Simulation summary

1. Hf2ZrTi3Sn3 (Amm2, no. 38): BLYP (remark: doubtful: it includes the strain energy of another functional's geometry) formation enthalpy -0.18 eV per atom
2. zinc-blende InP (F-43m), +2.4% shear strain between [110] and [001]: PBEsol on HSE06 bands with spin–orbit coupling isotropic average of the electron mobility at room temperature 4042 cm²/Vs, orientation-averaged mobility of holes at room temperature 267.2 cm²/Vs; vs lab value: unstrained InP (F-43m): hole mobility 150 cm²/(V s) (295 K); unstrained InP (zincblende, F-43m): electron mobility 4500 cm²/(V s) (300 K)
3. SrGaTaO5 (C2/c, no. 15), O vacancy (VO), 8f site at (0.2, 0.44, 0.91), most favorable growth conditions for the defect: r2SCAN with HSE06 band edges (remark: further charges may be stable) ΔEf(q = +2) with the Fermi energy at the VBM -5.09 eV, ΔEf(q = +1) with the Fermi energy at the VBM -1.45 eV, ΔEf(q = 0) with the Fermi energy at the VBM 1.51 eV
4. Li3Ni2RuO6 (C2/m, no. 12): r2SCAN+U EFG Vzz (Ni) 0.59 ×10²¹ V/m², ηQ(Ni) 0.49, magnitude of the Ni quadrupole coupling constant 2.31 MHz, highest zero-field quadrupole resonance frequency of the Ni nuclei 1.20 MHz, EFG Vzz (Ru) -1.53 ×10²¹ V/m², ηQ(Ru) 0.62